First-principles data

r2SCAN with HSE06 band edges predicts that Li on Mg's site in Cu2MgSiTeSe3 (space group Cm) (in the growth that favours it most) has a formation energy with Fermi level in mid gap of -0.34 eV.
DFT-PBEsol predicts that tetragonal Bi$_{2}$Sr$_{5}$OSe (space group P4/mmm, no. 123) has a volume of 31.3 Å³ per atom.
DFT-r2SCAN gives monoclinic ZnCu$_{3}$Pt$_{2}$ (space group P2$_{1}$/m, no. 11) a unscreened plasma energy of free electrons of 5.91 eV, a least unscreened plasma energy over polarisations of 5.64 eV, a plasmonic quality −ε1/ε2 at 633 nm of 0.62, a sunlight absorbed by an opaque piece of 32 %, a daylight through a 10 nm film of 29 % and a width of hyperbolic range of 0.00 eV.
DFT-r2SCAN gives orthorhombic PtNi$_{2}$Si (space group Fmmm, no. 69) an absorption of a small sphere in water (400 to 700 nm) of 14 μm²/μm³ and an absorption of a small sphere in water (700 to 1350 nm) of 3.0 μm²/μm³.
DFT-HSE06 predicts that tetragonal ZrCo$_{2}$Si$_{2}$ (space group I4/mmm, no. 139) has a density of states within about 0.4 eV of the Fermi level of 0.301 states/eV per atom.
DFT (LDA) gives trigonal Mg$_{5}$CaAs$_{4}$ (space group P$\bar{3}$m1, no. 164) ((10$\bar{1}$0) plane strained biaxially by -1.5%) a volume of 20.9 Å³ per atom.
DFT-r2SCAN gives an isolated Mo solute atom in hexagonal Be$_{2}$Zr (space group P6/mmm, no. 191) (remark: it replaces Zr) a heat of solution at saturation of 0.86 eV and a change of volume of -11.6 Å³ per solute atom.
DFT-r2SCAN predicts that tetragonal AlPdY$_{2}$ (space group P4/mmm, no. 123) (remark: metallic, and in good metals electrons carry most of the heat) has a bulk over shear modulus of 2.46, a longitudinal sound speed of 4.54 km/s, a transverse sound speed of 2.33 km/s, a mean sound speed of 2.61 km/s, a Debye temperature of 275 K and a minimum lattice thermal conductivity of 0.64 W/(m K).
r2SCAN+rVV10 predicts that MnPd(101) (P4/mmm) deposited on AlInN$_{2}$(010) (Pmc2$_{1}$) [wurtzite (10-10)] has a shortest distance across of 2.00 Å and an interface dipole of 0.39 eV.
r2SCAN with HSE06 band edges gives a La monovacancy in orthorhombic La$_{4}$SiO$_{8}$ (space group Pnma, no. 62) (4c site (0.22, 0.25, 0.03), most favorable growth conditions for this defect) a formation energy with Fermi level at valence band top (charge +1) of 3.55 eV, a formation energy with Fermi level at valence band top (charge 0) of 4.57 eV, a formation energy with Fermi level at valence band top (charge -2) of 7.49 eV and a formation energy with Fermi level at valence band top (charge -3) of 9.05 eV.
DFT-HSE06 gives monoclinic RhBa$_{3}$O$_{6}$ (space group C2/m, no. 12) (remark: not the ground state) a formation energy of -1.85 eV per atom.
HSE06 with spin–orbit coupling predicts that electrons in Sc2GeTe4 (space group C2/m) has a Seebeck coefficient at 900 K (doping 1e+18 per cm³) of -243 μV/K, a Seebeck coefficient at 900 K (doping 1e+19 per cm³) of -431 μV/K, a Seebeck coefficient at 900 K (doping 1e+20 per cm³) of -263 μV/K and a Seebeck coefficient at 900 K (doping 1e+21 per cm³) of -94 μV/K.
DFT-r2SCAN predicts that trigonal ordered Zr$_{0.5}$Ti$_{1.5}$C (space group P$\bar{3}$m1, no. 164) has a reflectance (450 nm) of 40 %, a reflectance (550 nm) of 37 %, a reflectance (633 nm) of 40 % and a reflectance (650 nm) of 41 %.
DFT-r2SCAN gives orthorhombic SnAl$_{4}$O$_{7}$ (space group Pmn2$_{1}$, no. 31) (at a temperature of 600 K) a median free path (heat carriers) of 34 nm, a median speed (heat carriers) of 2.8 km/s and a median lifetime (heat carriers) of 11 ps.
r2SCAN+rVV10 predicts that the monoclinic cesium tetraiodomercurate(010) surface (space group P2$_{1}$/m, no. 11) (I termination above Cs$_{2}$HgI$_{2}$, from the bulk band edges) has a surface ionization energy of 6.01 eV.
r2SCAN with HSE06 band edges predicts that a H monovacancy in orthorhombic K$_{3}$ErSi$_{3}$O$_{10}$H$_{2}$ (space group Pnma, no. 62) (remark: 4f levels left out) has a transition level above valence band (0/-1) of 1.94 eV and a transition level below conduction band (0/-1) of 4.59 eV.
r2SCAN+U predicts that Cr2VO5 (space group P2/c) has a density of 4.86 g/cm³ and an energy above competing phases of 23 meV/atom.
r2SCAN+rVV10 gives triclinic C$_{10}$H$_{10}$N$_{2}$O$_{3}$ (space group P$\bar{1}$, no. 2) a mean Bader charge (C) of 0.33 e, a mean Bader charge (H) of 0.32 e, a mean Bader charge (O) of -1.27 e and a mean Bader charge (N) of -1.35 e.
r2SCAN+U gives MnTaV2O8 (space group Cmmm) an effective density of valence states at 300 K of 1.1e+20 per cm³, a distance to the next valence band of its spin of 0.29 eV and a distance to the valence top of the other spin of 1.02 eV.
r2SCAN+rVV10 gives orthorhombic SnNa$_{4}$Te$_{4}$ (space group P2$_{1}$2$_{1}$2$_{1}$, no. 19) an electron density of states mass of 0.99 m_e, an effective density of conduction states at 300 K of 2.5e+19 per cm³, a distance to the next conduction band of 0.05 eV, a hole mass of 1.3 m_e, a hole density of states mass of 2.3 m_e and an effective density of valence states at 300 K of 8.7e+19 per cm³.
DFT-PBEsol gives monoclinic MoTaY$_{2}$CSi$_{2}$ (space group Cm, no. 8) a density of states within about 0.2 eV of the Fermi level of 0.420 states/eV per atom.
r2SCAN+rVV10 predicts that a self-trapped hole in C2H10As2N2O4 (space group C2/c) has a trapping energy of 0.42 eV, a level above valence band of 1.41 eV, a distortion energy of 0.99 eV and a hopping barrier of 0.12 eV.
r2SCAN+rVV10 predicts that amorphous Sb$_{0.37}$Se$_{0.51}$S$_{0.12}$ has a density of 4.988 g/cm³, a mean bond length of 2.607 Å and a formation energy of -0.170 eV/atom.
HSE06 with spin–orbit coupling gives n-type conduction in BaBiNbO₆ (space group No. 163) a Seebeck coefficient at 300 K (doping 1e+18 per cm³) of -534 μV/K, a Seebeck coefficient at 300 K (doping 1e+19 per cm³) of -338 μV/K, a Seebeck coefficient at 300 K (doping 1e+20 per cm³) of -154 μV/K and a Seebeck coefficient at 300 K (doping 1e+21 per cm³) of -25 μV/K.
r2SCAN with HSE06 band edges gives a native N interstitial in monoclinic ordered In$_{0.25}$Ga$_{0.75}$N (space group Cm, no. 8) an emission width at 300 K (hole capture at charge 0) of 0.63 eV.
DFT-r2SCAN predicts that triclinic Al$_{6}$Ga$_{12}$Rh (space group P$\bar{1}$, no. 2) has a mean Bader basin volume (Rh) of 31.4 Å³, a mean Bader basin volume (Ga) of 19.6 Å³ and a mean Bader basin volume (Al) of 11.6 Å³.
DFT-r2SCAN predicts that orthorhombic FeSc$_{3}$ (space group Cmcm, no. 63) has a nearest neighbours (Sc–Fe) of 2.63 Å.
r2SCAN+rVV10 with HSE06 band edges predicts that an Ir(001)/Ti-terminated PbTiO$_{3}$(100) stack has an electron barrier of 1.00 eV.
r2SCAN+rVV10 gives rhombohedral URbSeS (space group R3m, no. 160) a states at the Fermi level per eV per atom of its element (U 6d) of 0.091, a states at the Fermi level per eV per atom of its element (U 5f) of 0.25, a states at the Fermi level per eV per atom of its element (Se 4p) of 0.025 and a states at the Fermi level per eV per atom of its element (S 3p) of 0.023.
DFT-r2SCAN gives orthorhombic VTiNiS$_{4}$ (space group Imma, no. 74) a field gradient Vzz (Ni) of -4.89 ×10²¹ V/m², a field gradient's asymmetry (Ni) of 0.77, a quadrupole coupling size (Ni) of 19.1 MHz, a highest NQR line (Ni) of 10.5 MHz, a field gradient Vzz (Ti) of 1.49 ×10²¹ V/m² and a field gradient's asymmetry (Ti) of 0.63.
r2SCAN+DMFT at 600 K with a fixed double counting gives skutterudite Ru$_{4}$LaSb$_{12}$ a magnetic ions' share of the states at the poorer edge of the gap by DMFT, taken as 0 if there is no gap or a wide band sets it of 0.00 %.
DFT-HSE06 predicts that cubic AlCu$_{2}$Ti (space group Fm$\bar{3}$m, no. 225) has a volume of 13.5 Å³ per atom. Measurements on it find a volume of 13.66 Å³/atom (diffraction).